Calculated properties

Rb2Mg5Pb3 (space group I4/mmm, No. 139) was studied in r2SCAN, where its optical dielectric constant (real part, 633 nm) equals 12 and its imaginary part of the relative permittivity at 633 nm equals 24. Within HSE06, the V_Au defect in AuAlTe2 (space group P4_2/m, No. 84) is found to have a trap level Et − Ev (+1/0) of 0.84 eV, a trap depth Ec − Et (+1/0) of 1.58 eV, a trap level Et − Ev (0/-1) of 0.94 eV and a trap depth Ec − Et (0/-1) of 1.48 eV. Within r2SCAN+rVV10, C19H13N (space group P-1, No. 2) is found to have an energy above the hull (EAH) of 168 meV atom⁻¹, a crystal binding energy relative to isolated atoms of 5.48 eV atom⁻¹ and a mass density of 1.41 g/cm3. Within r2SCAN+SOC, VS3 (space group P21/m) is found to have a V orbital moment for magnetization along [0.42 0.05 1] of -0.011 μB and a V orbital moment for magnetization along [1 0.60 −0.06] of -0.013 μB. trirutile V2WO6 was studied in r2SCAN+U, where its largest atomic magnetic moment equals 1.51 μB, its magnetisation μ0M equals 0.00 T and its energy gain of the FM state over the most stable alternative spin configuration equals -20 meV per magnetic atom. Measurements on it find an ordered moment of 0.9 μB (for V, neutron powder diffraction). Within r2SCAN, La2B8O15 (space group P2/c, No. 13) is found to have a band gap pressure coefficient of 31.3 meV/GPa, a calculated slope of Eg versus the natural logarithm of volume of -5.92 eV, a calculated dE_g^dir/d ln V of -5.94 eV and a bulk modulus (K) of 189 GPa. Within RPA+ on HSE06's orbitals, Br hopping between interstitial positions in zinc blende ZnSe (-1 charge state) (remark: this method missed its lab check) is found to have a 3D migration barrier of 0.25 eV. PtPd (space group P63/mmc) was studied in PBEsol, where its intrinsic resistivity at 300 K equals 15 micro-ohm cm. Within PET-OMat-S (machine-learned potential), ordered Ge2.5Si0.5C (space group Pm, No. 6) is found to have an E_form of 0.5 eV atom⁻¹. MgAl4As4Te (space group Pca2_1, No. 29) was studied in DD-RSH-CAM with spin-orbit coupling, where its calculated DD-RSH-CAM direct–fundamental gap difference Eg,dir − Eg equals 0.00 eV. BrCl (space group Cmcm, No. 63) (-0.5% biaxial strain parallel to (100)) was studied in HSE06+D3, where its lowest zone-center optical phonon frequency (negative if imaginary) equals -127.2 1/cm. I-type YbIr2Si2 was studied in r2SCAN, where its R(450 nm) equals 41 %, its R(550 nm) equals 46 %, its R(633 nm) equals 51 % and its R(650 nm) equals 52 %. Holes in Cu2ZnSiSe3S (space group Cm, No. 8) was studied in r2SCAN+SOC (remark: The undoped crystal's own electrons and holes change the coefficient by 10 μV/K or more up to 10¹⁸ per cm³ at 900 K, and the second set's often at heavier doping and lower temperature too. Those values hang on the gap, and on giving electrons and holes the same relaxation time. r2SCAN usually makes a gap too narrow. HSE06 gives these bands a gap of 1.75 eV), where its Seebeck coefficient (1e+18 cm⁻³ doping, 900 K) equals 669 μV/K, its Seebeck coefficient (1e+19 cm⁻³ doping, 900 K) equals 554 μV/K, its Seebeck coefficient (1e+20 cm⁻³ doping, 900 K) equals 361 μV/K and its Seebeck coefficient (1e+21 cm⁻³ doping, 900 K) equals 187 μV/K. MgHgSi2P4 (space group I-4, No. 82) was studied in HSE06, where its high-frequency dielectric constant equals 9.12, its optical index n equals 3.02, its optical anisotropy Δn equals 0.067, its sub-bandgap reflectance equals 0.252 and its electronic polarizability equals 29.3 Å³ per formula unit. Within r2SCAN, Sc3Au9Zn2 (space group Immm, No. 71) is found to have a spectral width of the indefinite-permittivity range of 0.00 eV and a mean interband ε″ (800–2500 nm) of 49. Within r2SCAN, Zr4InC3 (space group P63/mmc) is found to have a modulus of elasticity in shear of 115 GPa and a modulus of elasticity in tension of 278 GPa. Within r2SCAN+SOC, Fe3Pd4 (space group C2/m, No. 12) is found to have a μ₀M_spin of 1.27 T. Within r2SCAN, SrPt2AlSi (space group P4/nmm) is found to have a DOS at the Fermi level of 0.54 per eV per atom. Within r2SCAN+rVV10, C13H14BrCuN3O6 (space group P-1, No. 2) is found to have a magnetisation μ0M of 0.032 T. Cs3As2F9 (space group P-3m1, No. 164) was studied in r2SCAN, where its 2p orbital population per F atom (occupied states) equals 5.6 and its centre of gravity of the occupied F 2p states with respect to the top of the valence band equals -4.64 eV. Within r2SCAN, the V_Se^× defect in LiScSe2 (space group R-3m, No. 166) (μ_Se at the Se-rich limit) is found to have a formation energy of 4.2 eV. NiPt2Cu4 (space group P1, No. 1) was studied in r2SCAN, where its Ni 3d PDOS at EF (states/eV/Ni atom) equals 1.44, its Pt 5d PDOS at EF (states/eV/Pt atom) equals 0.64 and its Cu 3d PDOS at EF (states/eV/Cu atom) equals 0.17. The (210) face of ZrNbSi (space group Pnma, No. 62) was studied in r2SCAN, where its E_vac − EF equals 4.2 eV. Ta3BC2 (space group I4/mmm, No. 139) was studied in r2SCAN, where its DOS at the Fermi level equals 0.30 per eV per atom.